First-principles data

hybrid DFT (HSE06) predicts that Rb3Mn2Cl2F5 (I4/mmm, #139) has a magnitude of the largest Mn magnetic moment within atomic spheres of 4.23 Bohr magnetons.
PET-OMat-S (machine-learned potential) gives CsCaP (P4/nmm, #129) (under biaxial strain of -0.5% in the (001) plane) a mean atomic volume of 35.3 Å³/atom.
DFT (r2SCAN) gives ordered Mg0.5Zn0.5O (Pmc2_1, #26) (remark: signs depend on the cell's orientation) a piezoelectric coefficient d15 of 9.8 pC/N, a piezoelectric coefficient d24 of 9.5 pC/N, a piezoelectric coefficient d31 of 6.7 pC/N, a piezoelectric coefficient d32 of 7.2 pC/N and a piezoelectric coefficient d33 of -15.5 pC/N.
SCAN+rVV10 gives TlCdRhCl6 (P312, #149) (under biaxial strain of -1% in the (10-10) plane) a mean atomic volume of 27.2 Å³/atom.
As measured, KTaO3 (Pm-3m) has a thermal conductivity of 13.1 W/(m K) (300 K). DFT (r2SCAN) gives cubic potassium tantalate (temperature: 300, grain: 20) a lattice thermal conductivity along [001] at 300 K obtained by solving the BTE with r2SCAN force constants of 9.92 W/m-K.
DFT (r2SCAN) gives SrPd2SnAs (P4/nmm, #129) a Drude plasma energy ħΩ_p of 4.80 eV, a Fermi-surface rms average of vF of 6.57 ×10⁵ m/s, a ρ·λ of 14.8 ×10⁻¹⁶ Ω m², a minimum plasma frequency of 2.87 eV, a maximum Drude plasma frequency of 5.52 eV and an electrical resistivity times electron mean free path (ρ·λ) for transport along the best axis of 11.2 ×10⁻¹⁶ Ω m².
rMS-RPBEl predicts that Cu substituting for Pd (site 4 of 4) in TaPd3 (P21/m) (1 in 24) (remark: doubtful: it includes the strain energy of another functional's geometry) has an energy of substitution of 0.75 eV.
DFT (r2SCAN) predicts that KP4N7 (Pnma, #62) (temperature: 300 K) has a 50% quantile of the κL-weighted phonon frequency distribution for a 100 nm grain size of 164 cm^-1 and a 90% quantile of the κL-weighted phonon frequency distribution for a 100 nm grain size of 426 cm^-1.